| Compound | Symmetry | Case | Theory | Remark | Result | lab value |
|---|---|---|---|---|---|---|
| orthorhombic Ba$_5$PdAlPb | Fmmm, no. 69 | - | DFT-r2SCAN | - | volume per atom 40.8 Å³ per atom | - |
| MnP-type nickel monosilicide | Pnma, no. 62 | +2% (001) biaxial strain, out-of-plane dimension fixed | rev-vdW-DF2 | - | computed bandgap energy 0.00 eV | unstrained NiSi (Pnma): band gap 0 eV (a metal, no gap) |
| orthorhombic titanium monosilicide | Cmmm, no. 65 | - | DFT (LDA) | without LO-TO splitting | highest optical phonon frequency at Γ 370 cm⁻¹ | - |
| NaCl-type barium sulphide | - | pressurized to 6 GPa | DFT-PBEsol | - | direction-averaged lattice contribution to the thermal conductivity at room temperature 13.59 W/(m K); directionally averaged lattice thermal conductivity at room temperature without isotope scattering 13.75 W/(m K) | - |
| tetragonal LaZnSbO | P4/nmm, no. 129 | - | DFT-HSE06 | - | computed bandgap energy 0.57 eV | - |
| tetragonal B$_2$AsSb | P$\bar{4}$m2, no. 115 | -0.75% (001) biaxial strain | DFT-PBEsol | - | softest optical mode frequency at q = 0 (negative if unstable) 153.0 cm⁻¹; direction-averaged lattice contribution to the thermal conductivity at room temperature 301.9 W/(m K); 300 K lattice thermal conductivity (LTC) transverse to the c axis 349.1 W/(m K); lattice thermal conductivity κ$_L$ along c at room temperature 207.6 W/(m K); directionally averaged lattice thermal conductivity at room temperature without isotope scattering 391.4 W/(m K) | - |
| orthorhombic silicon diselenide | Ibam, no. 72 | at the lattice parameters of SiS$_2$ | PBE0 | - | computed bandgap energy 2.70 eV | unstrained SiSe2 (phase not stated): band gap 2.4 eV |
| rhombohedral ZrBH | R$\bar{3}$m, no. 166 | - | DFT-PBE | - | volume per atom 9.7 Å³ per atom | - |